a-Se-Sb-In-Ge (21 at.% Sb, 20 at.% In and 6 at.% Ge, balance Se) by r2SCAN+rVV10 (remark: a learned potential made the glass) -> density 5.44 g/cm3
PbTiF5 (C2/c) by r2SCAN+U -> m$_{e}$* 33.00 m_e
Fd-3m Ca2Ta2O7(100) on I4/mmm Ca4As2O(001) by r2SCAN+rVV10 -> work of separation per unit area 1.32 J/m2, minimum atom–atom distance between film and substrate 2.19 angstrom, dipole-induced potential shift at the interface 0.0887 eV
hexagonal Sr$_{7}$H$_{12}$At$_{2}$ (P$\bar{6}$, No. 174) by r2SCAN meta-GGA -> n(H 1s) per atom summed over filled states 1.7, band center ε_1s − E$_{VBM}$ of occupied H states -1.29 eV, n(At 6p) per atom summed over filled states 5.7, band center ε_6p − E$_{VBM}$ of occupied At states -2.09 eV
trigonal CrPaTiO$_{6}$ (P$\bar{3}$1c, No. 163) by r2SCAN+U -> valence-band hole effective mass within the ab plane 4.0 m_e, c-axis hole effective mass 1.9 m_e
Ti3PdPt2ZnIn2 (Amm2) by r2SCAN meta-GGA -> n(Zn 3d) per atom summed over filled states 9.9, band center ε_3d − E$_{F}$ of occupied Zn states -7.36 eV, n(In 5s) per atom summed over filled states 1.1, band center ε_5s − E$_{F}$ of occupied In states -6.47 eV, n(In 5p) per atom summed over filled states 2.5, band center ε_5p − E$_{F}$ of occupied In states -3.32 eV
hexagonal AgCuAl$_{2}$O$_{4}$ (P$\bar{6}$m2, No. 187) by r2SCAN meta-GGA (remark: signs depend on the cell's orientation) -> electrooptic constant r$_{22}$ -0.17 pm/V
K (110) bonded to polar orthorhombic hafnia-type HfO$_{2}$ (110) by r2SCAN+rVV10 with HSE06 band edges -> Φ$_{Bn}$ 1.58 eV
trigonal BaGeRuO$_{6}$ (P312, No. 149) by r2SCAN shifted to the HSE06 gap -> refractive index for 589 nm light polarised normal to the c axis 2.61, refractive index n in the crystallographic c direction at λ = 589 nm 2.27
amorphous aluminum silicon yttrium oxide (Al$_{0.5}$Si$_{0.3}$Y$_{0.2}$O$_{1.65}$) by r2SCAN+rVV10 (remark: a learned potential made the glass) -> electronic dielectric constant 2.79, static permittivity ε$_{s}$ 8.27
monoclinic MnInSn$_{2}$S$_{5}$ (P2$_{1}$, No. 4) by r2SCAN+rVV10 -> m$_{e}$* (8° from [10$\bar{1}$]) 1.9 m_e, electron mass in a direction 31° away from the perpendicular to the b–c plane 2.2 m_e, electron effective mass along the b axis 3.6 m_e
cubic Ti$_{4}$Zn$_{2}$O (Fd$\bar{3}$m, No. 227) by r2SCAN meta-GGA -> interband contribution to ε$_{2}$ at 3 eV 15, interband contribution to ε$_{2}$ at 5 eV 8.1
monoclinic Ca$_{2}$InVO$_{6}$ (P2$_{1}$/c, No. 14), at 300 K by r2SCAN meta-GGA -> ω at 50% κ$_{ph}$ accumulation 69 1/cm, ω at 90% κ$_{ph}$ accumulation 218 1/cm
orthorhombic PbMg$_{2}$O$_{4}$ (Imma, No. 74) by r2SCAN meta-GGA -> shear modulus G 64 GPa, modulus of elasticity 164 GPa
hexagonal Ca$_{3}$GaN$_{3}$ (P6$_{3}$/m, No. 176), at 300 K by r2SCAN meta-GGA -> phononic part of the thermal conductivity for heat flow along the crystallographic a axis 6.9 W/(m K), κ$_{ph}$ ∥ b 6.9 W/(m K), κ$_{L}$ along c 8.8 W/(m K)
Fd$\bar{3}$m Si (100) covered by P$\bar{4}$3m Cu$_{3}$TaS$_{4}$ (100) by r2SCAN+rVV10 -> minimum atom–atom distance between film and substrate 2.35 angstrom
Fm$\bar{3}$m GeTe (111) covered by P6$_{3}$/mmc WS$_{2}$ (0001) by r2SCAN+rVV10 -> work of separation per unit area 0.30 J/m2, minimum atom–atom distance between film and substrate 3.06 angstrom, dipole-induced potential shift at the interface 0.00 eV
γ-GeSe (P63mc) by r2SCAN+rVV10 -> shear modulus G 22.3 GPa, modulus of elasticity 54.7 GPa, Poisson ratio 0.23, density 5.31 g/cm3, hydrostatic bulk modulus 25.6 GPa, universal anisotropy index A^U 3.3 [expt.: GeSe (Pnma): bulk modulus 37.9 GPa; GeSe (orthorhombic, Pnma): density 5.52 g/cm³]
cubic ordered GaAs$_{0.875}$P$_{0.125}$ (F$\bar{4}$3m, No. 216), $\mathrm{O_{P}}$ defect by r2SCAN with HSE06 band edges -> ZPL (e⁻ capture at q = +1) 0.76 eV, lattice relaxation energy for electron capture by the +1 charge state 0.06 eV, luminescence band maximum for radiative capture of an electron by the defect with charge +1 0.70 eV, photoluminescence linewidth at 300 K for recombination of a conduction-band electron with the defect in charge state +1 0.13 eV
Cs2MgPbS4 (I-42m) by HSE06 hybrid DFT -> density 4.171 g/cm3, mean nearest-neighbour distance 2.748 angstrom, lattice parameter a 8.471 angstrom, unit-cell parameter c 6.941 angstrom, average distance d$_{avg}$ from S to the 2 nearest atoms 2.513 angstrom
F$\bar{4}$3m ZnSe (100) covered by P2$_{1}$2$_{1}$2$_{1}$ BaSiO$_{3}$ (001) by r2SCAN+rVV10 with HSE06 band edges -> VBM of BaSiO$_{3}$ relative to ZnSe -2.70 eV, CBM of BaSiO$_{3}$ relative to ZnSe 1.41 eV
R$\bar{3}$m Bi$_{2}$Te$_{3}$ (0001) covered by I4/mmm WSi$_{2}$ (110) by r2SCAN+rVV10 -> minimum atom–atom distance between film and substrate 2.76 angstrom
tetragonal Tl$_{2}$Ba$_{4}$Cu$_{2}$HgO$_{10}$ (I4/mmm, No. 139) by r2SCAN+U -> Cu spin moment magnitude (with SOC) 0.56 μB
trigonal MgZnSnF$_{6}$ (P312, No. 149) by r2SCAN meta-GGA -> absolute value of the nuclear quadrupole coupling constant of zinc 3.65 MHz, highest-frequency Zn NQR line 1.10 MHz, electric field gradient (EFG) V$_{zz}$ at tin nuclei -1.83 ×10²¹ V/m², EFG asymmetry (Sn) 0.00, electric field gradient (EFG) V$_{zz}$ at fluorine nuclei -5.26 ×10²¹ V/m², EFG asymmetry (F) 0.71
tetragonal PdGaCrO$_{6}$ (P4$_{2}$nm, No. 102), at 300 K by r2SCAN meta-GGA -> ω at 50% κ$_{ph}$ accumulation (100 nm grains) 124 1/cm, ω at 90% κ$_{ph}$ accumulation (100 nm grains) 248 1/cm
δ1-MoN, +3.6% shear strain between [11-20] and [0001] by DFT (PBEsol) -> lowest Γ-point phonon frequency excluding acoustic modes (imaginary reported as negative) 457.5 1/cm
monoclinic CuPdP$_{2}$O$_{7}$ (C2/c, No. 15) by r2SCAN meta-GGA -> hole band mass in a direction inclined at 5° to [001] 2.3 m_e, b-axis hole mass m$_{h}$,b 12 m_e, hole effective mass at 5 degrees from the direction perpendicular to the bc plane 14 m_e
CaAl2O(BO3)2 (R-3c) by r2SCAN meta-GGA -> ΔE$_{hull}$ 20 meV atom⁻¹, cohesive energy per atom 6.53 eV per atom, density 2.41 g/cm3
trigonal ordered Rb$_{0.5}$K$_{0.5}$ZnAs (P$\bar{3}$m1, No. 164) by PET-OMAD-S (machine-learned potential) -> lowest Γ-point phonon frequency excluding acoustic modes (imaginary reported as negative) 46.07 1/cm
trigonal CsTlW$_{2}$O$_{8}$ (P$\bar{3}$m1, No. 164) by r2SCAN meta-GGA -> atomic volume 21.1 Å^3/atom
rhombohedral ordered NaIn$_{0.75}$Ga$_{0.25}$S$_{2}$ (R$\bar{3}$m, No. 166) by r2SCAN meta-GGA -> valence-band separation E$_{v1}$ − E$_{v2}$ 0.00 eV
monoclinic ZrO$_{2}$, $\mathrm{Cl_{O}}$-$\mathrm{Y_{Zr}}$ complex by HSE06 hybrid DFT -> metastable charge-state transition level (4+/3+) referenced to the VBM 0.51 eV, metastable charge-state transition level (4+/3+) under the CBM 4.69 eV, metastable charge-state transition level (+/0) referenced to the VBM 0.57 eV, metastable charge-state transition level (+/0) under the CBM 4.64 eV